Calculated properties

Q: What does PBEsol+DMFT give for HfNbTa₂C₄ (space group #10)?
A: The linear specific heat coefficient γ is 5.888 mJ/(mol K²).

Q: What does PBEsol+DMFT give for Nb₂PtAu (space group #65)?
A: The linear specific heat coefficient γ is 7.280 mJ/(mol K²).

Task: estimate the PBEsol+DMFT result for the (110) surface of V2In (space group I4/mmm) (4.5 Å film).
Answer: linear specific heat coefficient γ 11.706 mJ/(mol K²)

Q: What does r2SCAN+U give for LiNiPO4 (space group Cmcm)?
A: The lattice vibrational entropy at 50 K is 2.8 J/(mol K), the lattice vibrational entropy at 100 K is 18.9 J/(mol K), the lattice vibrational entropy at 200 K is 62.3 J/(mol K), the lattice vibrational entropy at 298 K is 103.6 J/(mol K), the lattice vibrational entropy at 600 K is 198.8 J/(mol K) and the lattice vibrational entropy at 1000 K is 280.7 J/(mol K).

Q: What does r²SCAN give for Tm₅Si₃C (space group #193)?
A: The E_above_hull is 33 meV per atom, the total DOS at the Fermi energy is 0.66 per eV per atom, the bare linear specific-heat coefficient γ_b is 13.95 mJ/(mol K²) and the density is 8.33 g/cm3.

Task: estimate the r²SCAN result for NiSn₄ (space group #68).
Answer: E_above_hull 83 meV per atom, cohesion energy 3.54 eV/atom, total DOS at the Fermi energy 0.44 per eV per atom, bare linear specific-heat coefficient γ_b 5.20 mJ/(mol K²), density 7.76 g/cm3 and formation energy E_f calculated with spin–orbit coupling (SOC) 0.003 eV/atom

Q: What does r²SCAN give for Hf₂Fe₅GeB₂ (space group #127)?
A: The E_above_hull is 196 meV per atom, the cohesion energy is 5.52 eV/atom, the total DOS at the Fermi energy is 0.45 per eV per atom, the bare linear specific-heat coefficient γ_b is 10.6 mJ/(mol K²), the density is 10.42 g/cm3 and the formation energy E_f calculated with spin–orbit coupling (SOC) is -0.296 eV/atom.

Task: estimate the r²SCAN result for Eu₂Sn₃O₈ (space group #12).
Answer: E_above_hull 68 meV per atom, cohesion energy 5.14 eV/atom, total DOS at the Fermi energy 0.46 per eV per atom, bare linear specific-heat coefficient γ_b 14.0 mJ/(mol K²), density 6.79 g/cm3 and formation energy E_f calculated with spin–orbit coupling (SOC) -2.305 eV/atom

Task: estimate the r²SCAN result for iron (Fe) (space group #225) (remark: doubtful).
Answer: mean coefficient of linear thermal expansion at room temperature 9.241 10⁻⁶/K, overall Grueneisen parameter (T = 300 K) 2.183, C_P(T = 300 K) 24.36 J/(mol K) and entropy S at T = 298.15 K 26.69 J/(mol K)
Experimentally, Fe (Im-3m) has a Grüneisen parameter of 1.68 (at normal volume (V/V0 = 1)) and a standard entropy of 27.3 J/(mol K) (298.15 K, evaluated compilation). Experimentally, Fe (bcc, Im-3m) has a linear thermal expansion coefficient of 11.8 10⁻⁶/K (293 to 313 K). Experimentally, Fe (phase not stated) has a heat capacity of 25.1 J/(mol K) (mean specific heat).

Task: estimate the PBEsol+DMFT result for V2MoTe6 (space group P-1).
Answer: linear specific heat coefficient γ 32.778 mJ/(mol K²)

Task: estimate the r²SCAN result for Cu₅AgAu₂ (space group #55).
Answer: E_above_hull 37 meV per atom, cohesion energy 3.66 eV/atom, total DOS at the Fermi energy 0.27 per eV per atom, bare linear specific-heat coefficient γ_b 5.12 mJ/(mol K²), density 12.37 g/cm3 and formation energy E_f calculated with spin–orbit coupling (SOC) -0.017 eV/atom

Q: What does r²SCAN give for Ca₃Sn₄ (space group #71)?
A: The E_above_hull is 98 meV per atom, the cohesion energy is 3.32 eV/atom, the total DOS at the Fermi energy is 0.38 per eV per atom, the bare linear specific-heat coefficient γ_b is 6.37 mJ/(mol K²), the density is 4.61 g/cm3 and the formation energy E_f calculated with spin–orbit coupling (SOC) is -0.567 eV/atom.